HSE06 run on CrAsTe (P213) finished: ε_inf = 15.7, real part of the refractive index = 3.97, linear birefringence = 0.000, below-gap reflectance = 0.357, optical polarizability = 12.9 Å³ per formula unit
r2SCAN run on Y2Mo3O12 (C2/c) finished: average net Bader charge per Y atom = 2.34 e, average net Bader charge per Mo atom = 2.79 e, average net Bader charge per O atom = -1.09 e
HSE06 run on GaZnGeN3 (Cc) finished: calculated energy band gap = 3.22 eV [experiment: GaZnGeN3 (alloy, P63mc): band gap 3.03 eV (diffuse reflectance)]
DD-PBE0 run on CuPN2 (I-42d) finished: calculated smallest direct gap = 3.545 eV
r²SCAN+rVV10 run on C7H5NO5Sr (P-1) finished: energy offset between the first and second valence bands = 0.00 eV
PBEsol run on rock-salt LiBr (Fm-3m) (remark: without LO-TO splitting) finished: top zone-centre optical mode = 181 cm^-1 [experiment: LiBr (Fm-3m): highest zone-centre phonon 170 cm⁻¹ (film, far-infrared transmission)]
r2SCAN run on Hf4N2AsS (P-6m2), on the lattice of Hf4C2AsS finished: R(589 nm) = 54.62 %, n(589 nm) = 3.063, Im(ñ) at 589 nm = 3.239, n(193 nm) = 1.988, Im(ñ) at 193 nm = 1.578
HSE06 run on SrMnO3 (strontium manganite) (P63mc) finished: calculated energy band gap = 3.90 eV [experiment: SrMnO3 (4H hexagonal perovskite, P63/mmc): band gap 2.5 eV (film, UV-Vis transmission)]
r²SCAN with spin–orbit coupling run on ordered W0.75Mo0.25SeS (P3m1), conduction electrons (remark: The undoped crystal's own electrons and holes change the coefficient by 10 μV/K or more up to 10¹⁸ per cm³ at 900 K, and the second set's often at heavier doping and lower temperature too. Those values hang on the gap, and on giving electrons and holes the same relaxation time. r2SCAN usually makes a gap too narrow. HSE06 gives these bands a gap of 0.95 eV) finished: thermopower at 300 K for a doping level of 1e+18 cm⁻³ = -503 μV/K, thermopower at 300 K for a doping level of 1e+19 cm⁻³ = -306 μV/K, thermopower at 300 K for a doping level of 1e+20 cm⁻³ = -115 μV/K, thermopower at 300 K for a doping level of 1e+21 cm⁻³ = -42 μV/K
r2SCAN run on LiZn2GeO4 (I-42m) finished: E_f = -1.62 eV per atom
r2SCAN run on Ti6AlSb (Amm2) finished: second-order elastic constant C11 = 232 GPa, second-order elastic constant C12 = 79.6 GPa, second-order elastic constant C13 = 64.6 GPa, second-order elastic constant C22 = 184 GPa, second-order elastic constant C23 = 83.1 GPa, second-order elastic constant C33 = 210 GPa
r²SCAN+rVV10 run on Na5SrBr7 (Cmcm) finished: average net Bader charge per Na atom = 0.87 e, average net Bader charge per Sr atom = 1.61 e, average net Bader charge per Br atom = -0.85 e
r²SCAN+rVV10 run on C12H10MnN2O6 (C2/c) finished: band gap pressure coefficient = -78.5 meV/GPa, calculated V(dE_g/dV) = 1.59 eV, calculated volume deformation potential of the minimum direct band gap = 1.59 eV, logarithmic volume derivative of the magnetic moment = 0.01, K = 20.3 GPa
r2SCAN run on Sc5Pt3 (P63/mcm) finished: interband part of Im ε(ω) at a photon energy of 3 eV = 8.9, interband part of Im ε(ω) at a photon energy of 5 eV = 9.6
r2SCAN run on ScV2B6 (P6/mmm) (remark: metallic, and in good metals electrons carry most of the heat) finished: electronic part of the thermal conductivity at 300 K derived from the electrical resistivity via the W–F law = 66 W m⁻¹ K⁻¹, bulk modulus divided by modulus of rigidity = 0.96, longitudinal sound velocity vL = 10.7 km s⁻¹, S-wave velocity VS = 7.05 km s⁻¹, vm = 7.72 km s⁻¹, Debye characteristic temperature = 1127 K, minimum lattice thermal conductivity κ_min = 3.3 W m⁻¹ K⁻¹
PBE0 run on alpha-quartz germanium oxide, Hf_Ge–H_i pair (remark: the host may rearrange around Hf_Ge–H_i(-1)) finished: (+1/−1) charge transition level above the VBM = 5.02 eV
r2SCAN run on GaFeNi2 (P4/mmm) finished: total magnetic moment per atom = 0.98 μB/atom [experiment: GaFeNi2 (orthorhombic martensite): saturation moment per atom 0.792 μB (5 K)]
r2SCAN run on CaLa2GaO (P4/mmm) finished: ρλ product along the least favorable axis = 33.3 ×10⁻¹⁶ Ω m²
r2SCAN run on AgIr2Mg8 (C2/m) finished: second-order elastic constant C44 = 44.6 GPa, second-order elastic constant C55 = 11.1 GPa, second-order elastic constant C66 = 49.8 GPa, second-order elastic constant C15 = -16.2 GPa, second-order elastic constant C25 = 4.3 GPa, second-order elastic constant C35 = -0.5 GPa
r2SCAN run on PtIrRhTi (Pmmm) finished: density of states at the Fermi level = 0.43 per eV per atom
r²SCAN+D3(BJ)-ATM run on AlV2 (Cmcm), at p = 9 GPa finished: mean atomic volume = 13.0 Å³/atom
LDA run on Zr2VB4 (Immm), on the lattice of Ta2VB4 finished: electronic DOS in a window of about ±0.2 eV centered on the Fermi energy = 0.378 states/eV per atom
r²SCAN+U+rVV10 run on C4H20MnN2O10S2 (P-1) finished: distance to the convex hull = 105 meV atom⁻¹, crystal density = 1.91 g/cm³
r2SCAN run on MoSc15Bi16O48 (R3) (remark: the magnetic order is undecided) finished: maximum atomic magnetic moment μ_max = 1.65 Bohr magnetons, magnetisation μ0M = 0.03 T, energy of the lowest non-ferromagnetic order relative to the ferromagnetic state = 0.0 meV per magnetic atom
HSE06 run on Os4PoTe7 (R3) finished: calculated minimum direct band gap = 0.47 eV, calculated Eg^SOC = 0.22 eV
r²SCAN+rVV10 run on Pb6Se5 (C2/m) finished: ρλ product along the least favorable axis = 173 ×10⁻¹⁶ Ω m²
PET-MAD-S 1.6 (machine-learned potential) run on BGe2As (I-42d) finished: C44 = 74.57 GPa, largest normal-mode wavenumber at the simulation cell's Brillouin-zone center = 639.2 cm^-1, Poisson's ratio (Voigt–Reuss–Hill average) = 0.230, estimated Vickers hardness (empirical correlation) = 8.903 GPa, longitudinal acoustic velocity (polycrystalline average) = 5.588 km s⁻¹, polycrystalline shear wave velocity = 3.311 km s⁻¹
r2SCAN run on ZnY7 (P4/mmm) finished: orbital-resolved DOS at EF for Y 4d (eV⁻¹ per Y atom) = 0.92, orbital-resolved DOS at EF for Zn 3d (eV⁻¹ per Zn atom) = 0.013
r²SCAN+rVV10 run on HgCa2As2 (Cmc21) finished: second-order elastic constant C44 = 25.9 GPa, second-order elastic constant C55 = 35.8 GPa, second-order elastic constant C66 = 39.4 GPa
r2SCAN run on BaRb2P4O12 (I-4) finished: bulk modulus divided by modulus of rigidity = 1.24, longitudinal sound velocity vL = 3.85 km s⁻¹, S-wave velocity VS = 2.40 km s⁻¹, vm = 2.65 km s⁻¹, Debye characteristic temperature = 308 K, minimum lattice thermal conductivity κ_min = 0.74 W m⁻¹ K⁻¹
r²SCAN+rVV10 run on C10H16Cl2N4O3 (P-1) finished: distance to the convex hull = 289 meV atom⁻¹, cohesive energy (E_coh) = 4.41 eV per atom, crystal density = 1.51 g/cm³
r²SCAN+U run on CuLiO2 (P21/c) finished: E_f = -1.23 eV per atom